Calculated properties

La7B [Cmcm]; r2SCAN (remark: the magnetic order is undecided); magnetic moment per atom 0.1 μ_B/atom
PuLiNaCl6 [P-31c]; r2SCAN+rVV10; modulus of elasticity in shear 10.8 GPa; Young modulus 27.8 GPa; Poisson's ratio 0.29; density ρ 3.58 g/cm³; bulk modulus of elasticity 22.1 GPa; elastic anisotropy (universal index) 0.31
Cd2SrK2S4 [C2/m]; r2SCAN+rVV10; electric field gradient Vzz at K -0.21 ×10²¹ V/m²; potassium electric field gradient (EFG) asymmetry parameter 0.33; K quadrupolar coupling constant CQ (absolute value) 0.313 MHz; highest-frequency K NQR line 0.159 MHz; electric field gradient Vzz at Sr 8.08 ×10²¹ V/m²; strontium electric field gradient (EFG) asymmetry parameter 0.14
AuTi2HfN [P4/mmm]; r2SCAN; plasma frequency 2.89 eV; root mean square (RMS) electron velocity on the Fermi surface 3.35 ×10⁵ m/s; product of electrical resistivity ρ and carrier mean free path λ 22.2 ×10⁻¹⁶ Ω m²; smallest intraband plasma frequency 2.28 eV; Drude plasma energy (maximum over directions) 3.15 eV; best-axis ρλ 18.6 ×10⁻¹⁶ Ω m²
MgHgO2 [R-3m], at 300 K; r2SCAN; lattice thermal conductivity 22 W/(m·K); κ_lat without phonon-isotope scattering 22 W/(m·K); polycrystalline lattice thermal conductivity (100 nm grain size) 14 W/(m·K); thermal diffusivity due to phonons 8.8 mm²/s; volumetric heat capacity at constant volume 2.48 MJ/(m³ K); heat-capacity-weighted anharmonic phonon linewidth as a percentage of frequency 2.0
junction between AlxGa1−xAs (x = 0.5625) and AlP, (001) orientation, at the in-plane lattice constant of GaAs0.75P0.25; HSE06 + SOC; barrier height for electrons going from the first layer to the second layer -0.594 eV; barrier height for holes going from the first layer to the second layer 0.715 eV; calculated energy gap of the first layer 1.867 eV; calculated energy gap of the second layer 1.988 eV
vertical GeS/GaSe heterostructure of monolayers; r2SCAN+rVV10; adhesion energy 15.3 meV/Å^2; interfacial distance 3.39 Å; interface dipole energy 0.0931 eV
RhSbP [P2_1/c], point defect v_Rh, at the allowed chemical potentials that minimize its formation energy; r2SCAN with HSE06 band edges (remark: further charges may be stable); midgap formation energy 3.79 eV
AlCdCuTe3 [Cm]; r2SCAN+rVV10 and r2SCAN; maximum longitudinal piezoelectric stress coefficient 0.10 C m⁻²; maximum longitudinal piezoelectric coefficient d33* 1.6 pC/N; largest shear piezoelectric strain coefficient 2.4 pC/N; hydrostatic charge coefficient dh (absolute value) 0.5 pC/N; piezoelectric voltage constant g33 maximized over crystal orientation 17.1 mV m/N; (k_t²)_max 0.1 %
Bi2O2Se [C2/c]; r2SCAN+rVV10; convex hull distance ΔE_hull 127 meV per atom; cohesive energy of the solid 3.69 eV atom⁻¹; density ρ 8.93 g/cm³; spin-orbit-corrected formation energy per atom -0.830 eV atom⁻¹; vs expt.: Bi2O2Se (I4/mmm): formation enthalpy = -437.7 kJ/mol (298 K, temperature dependence of measured decomposition pressure)
Ir2TiZrSr [I-4m2]; r2SCAN; 400–700 nm absorption cross section per volume of a sphere in water in the small-particle limit 14 μm²/μm³; 700–1350 nm absorption cross section per volume of a sphere in water in the small-particle limit 6.9 μm²/μm³
chalcopyrite CdSiAs2; r2SCAN; mean sound velocity (Debye average) 2.90 km/s; maximum sound velocity over all directions 5.08 km/s; minimum sound velocity over all directions 2.03 km/s; polycrystalline acoustic impedance 24.0 MRayl; κ_min (Cahill, 300 K) 0.63 W/(m·K)